Calculated properties

Task: estimate the r²SCAN + SOC result for 3R-CuRhO₂ (remark: The undoped crystal's own electrons and holes change the coefficient by 10 μV/K or more up to 10¹⁹ per cm³ at 900 K, and the second set's often at heavier doping and lower temperature too. Those values, of which some even have their sign reversed, hang on the gap, and on giving electrons and holes the same relaxation time. r2SCAN usually makes a gap too narrow. HSE06 gives these bands a gap of 2.26 eV).
Answer: intrinsic Seebeck coefficient at 600 K with DOS scattering -816 μV/K and intrinsic Seebeck coefficient at 900 K with DOS scattering -558 μV/K

Task: estimate the DFT (r2SCAN) result for Na₃AlF₆ (P2₁/c, #14) (at T = 300 K).
Answer: upper cut-off frequency enclosing 50% of the integrated spectral thermal conductivity κ(ω) 51 1/cm and upper cut-off frequency enclosing 90% of the integrated spectral thermal conductivity κ(ω) 248 1/cm

Q: What does hybrid DFT (HSE06) give for C substituting for O (4-fold site) in Zr3GeO8 (I-42m) (1 in 16) (remark: doubtful)?
A: The largest atomic spin magnetic moment is 0.981 Bohr magnetons.

Task: estimate the rVV10 result for urea (CH4N2O) (P-421m).
Answer: volume 8.9 Å³/atom
As measured, CH4N2O (P-421m) has a volume of 9.11 Å³/atom (293 K, diffraction).

Task: estimate the r²SCAN+rVV10 result for Ni₅SiTe₂ (I4/mmm, #139).
Answer: R at λ = 450 nm 53 %, R at λ = 550 nm 61 %, R at λ = 633 nm 63 % and R at λ = 650 nm 63 %

Q: What does strained cells' stresses (r²SCAN+rVV10) give for ordered Mg₀.₂₅Hg₀.₂₅Cd₀.₅S (I4̄2m, #121)?
A: The longitudinal elastic modulus (AMSET input) is 84 GPa.

Task: estimate the HSEsol result for Cs16Ag7Nd8SnBr48 (Fm-3m).
Answer: E_form -1.72 eV per atom

Task: estimate the r²SCAN+rVV10 result for BaAu₂SiSe₄ (I222, #23).
Answer: distance to the convex hull 26 meV atom⁻¹, cohesive energy of the solid 4.03 eV per atom, mass per unit volume 6.74 g/cm³ and E_form (SOC) -0.828 eV per atom

Task: estimate the DFT (r2SCAN) result for LiEu2H4 (I4/mmm).
Answer: intraband plasma frequency 1.76 eV, root mean square (RMS) electron velocity on the Fermi surface 1.63 ×10⁵ m/s, resistivity–mean free path product (ρλ) 31.5 ×10⁻¹⁶ Ω m², minimum plasma frequency 1.73 eV, maximum Drude plasma frequency 1.80 eV and ρλ product along the best axis 30.5 ×10⁻¹⁶ Ω m²

Q: What does DFT (r2SCAN) give for CsMnRu₂O₈ (P1̄, #2)?
A: The magnetization M is 0.00 μ_B/atom.

Task: estimate the r²SCAN+U+rVV10 result for KSrCuBr₅ (C2/c, #15).
Answer: distance to the convex hull 103 meV atom⁻¹ and mass per unit volume 3.52 g/cm³

Task: estimate the r²SCAN with HSE06 band edges result for a Te-site vacancy in Cu₂HgSiTeS₃ (Cm, #8) (at the allowed chemical potentials that minimize its formation energy).
Answer: formation energy (charge +2, Fermi level at VBM) 0.85 eV, formation energy (charge 0, Fermi level at VBM) 0.58 eV, formation energy (charge -1, Fermi level at VBM) 1.66 eV and formation energy (charge -2, Fermi level at VBM) 3.37 eV

Q: What does DFT-PBEsol give for AlPdNiIn (F4̄3m, #216)?
A: The frequency of the lowest Γ-point optical mode (negative values denote imaginary frequencies) is 118.7 1/cm and the electron mean free path λ (300 K) is 9.549 nm.

Q: What does r²SCAN+U give for delafossite CuCoO₂ (R3̄m, #166)?
A: The mass per unit volume is 6.51 g/cm³ and the energy relative to competing phases is -16 meV atom⁻¹.

Q: What does DFT (r2SCAN) give for Y₂NiRu₃ (R3̄m, #166)?
A: The R at λ = 450 nm is 60 %, the R at λ = 550 nm is 68 %, the R at λ = 633 nm is 69 % and the R at λ = 650 nm is 69 %.

Task: estimate the DFT (r2SCAN) result for Mn₃CoRh₁₂ (P4/mmm, #123).
Answer: intraband plasma frequency 4.53 eV, root mean square (RMS) electron velocity on the Fermi surface 3.25 ×10⁵ m/s, resistivity–mean free path product (ρλ) 8.57 ×10⁻¹⁶ Ω m², minimum plasma frequency 3.77 eV, maximum Drude plasma frequency 4.86 eV and ρλ product along the best axis 7.57 ×10⁻¹⁶ Ω m²